With r²SCAN+rVV10 shifted to the HSE06 gap, we obtain for AgHgCl4 (space group P21/c) an index of refraction at 589 nm for light polarized 12° from the c-axis of 1.40, a n(589 nm) at 16° from the a axis of 1.80 and a refractive index nb at 589 nm of 2.24.
Calculations on monolayer PtTe2 on Ru(0001) with r²SCAN+rVV10 yield an unrelaxed work of adhesion of 1.90 J/m2, a vertical distance between the monolayer and the surface of 2.44 Å, a work function Φ of the contact of 5.24 eV and a vacuum level shift on adding the 2D layer of -0.510 eV.
Calculations on LaAgF4 (space group P4/mmm) with PBEsol yield a volume of 15.6 Å3/atom.
Calculations on cesium hexafluorogermanate (space group Fm-3m) with PBEsol (remark: without LO-TO splitting) yield a maximum zone-center phonon frequency (no LO-TO splitting) of 573 1/cm. In the lab, Cs2GeF6 (Fm-3m) shows a highest zone-centre phonon of 614 cm⁻¹ (powder, Raman).
Calculations on InAlSe2 (space group C2/m) with PBEsol yield a compression modulus of 23 GPa.
With r²SCAN+rVV10, we obtain for thallium tetrachloroaluminate (space group Pnma) an average Bader volume per Tl atom of 32.7 Å3, an average Bader volume per Al atom of 4.5 Å3 and an average Bader volume per Cl atom of 32.9 Å3.
With r2SCAN, we obtain for Y4PtPS2 (space group P2/m) an unscreened free-electron (Drude) plasma energy of 2.71 eV, a minimum unscreened ħω_p over polarizations of 2.31 eV, a lowest plasmon frequency of 1.87 eV, a spectral width of the transmission window above the plasmon of 0.00 eV, a total solar absorptance of an opaque surface of 58 % and a visible light transmittance of a 10 nm film of 58 %.
With r2SCAN, we obtain for ZrVNi (space group Amm2) a resistivity–mean free path product along the worst axis of 26.8 ×10⁻¹⁶ Ω m² and a spin polarisation of the current of -30 %.
Calculations on FrCaAsO4 (space group P21/m) with r2SCAN yield a hole effective mass along b of 2.6 m_e and a mh* (∥ a) of 19 m_e.
Calculations on Zn3BeS4 (space group I-42m) with r²SCAN+U, scaled to measurement yield a Mn²⁺ luminescence energy from r2SCAN+U of 2.06 eV.
With r2SCAN, we obtain for La8RhAg2 (space group C2/m) a bandwidth of hyperbolic dispersion of 0.00 eV and an absorptive part ε2 of the interband dielectric function averaged from 800 to 2500 nm of 50.
Calculations on CsAgSnBr6 (space group P312) with r²SCAN+rVV10 yield an average Bader volume per Cs atom of 39.5 Å3, an average Bader volume per Ag atom of 20.0 Å3, an average Bader volume per Sn atom of 14.7 Å3 and an average Bader volume per Br atom of 38.6 Å3.
Calculations on amorphous Zr87Y13 oxide with r²SCAN+rVV10 (remark: a learned potential made the glass) yield a mean Z*_O of -2.58 e, a mean Z*_Y of 3.99 e and a mean Z*_Zr of 5.16 e.
Calculations on K3MnCrO8 (space group R3m) with r²SCAN with spin–orbit coupling (remark: The undoped crystal's own electrons and holes change the coefficient by 10 μV/K or more up to 10¹⁹ per cm³ at 900 K, and the second set's often at heavier doping and lower temperature too. Those values hang on the gap, and on giving electrons and holes the same relaxation time. r2SCAN usually makes a gap too narrow. HSE06 gives these bands a gap of 2.05 eV) yield an intrinsic Seebeck coefficient at 600 K of 719 μV K⁻¹ and an intrinsic Seebeck coefficient at 900 K of 483 μV K⁻¹.
Calculations on P3TeO9 (space group Cc) with r2SCAN yield a K/G of 1.85, a compressional wave velocity of 3.85 km/s, a transverse wave speed cT of 2.16 km/s, an average sound velocity of 2.40 km/s, a TD of 297 K and an amorphous limit of the lattice thermal conductivity of 0.79 W/(m·K).
Calculations on Np2Ir3Zn (space group R-3m) with r2SCAN yield an unscreened free-electron (Drude) plasma energy of 3.19 eV, a minimum unscreened ħω_p over polarizations of 3.03 eV, a lowest plasmon frequency of 14.91 eV, a plasmonic FOM (−Re ε/Im ε) at 633 nm of 0.05, a total solar absorptance of an opaque surface of 39 % and a visible light transmittance of a 10 nm film of 18 %.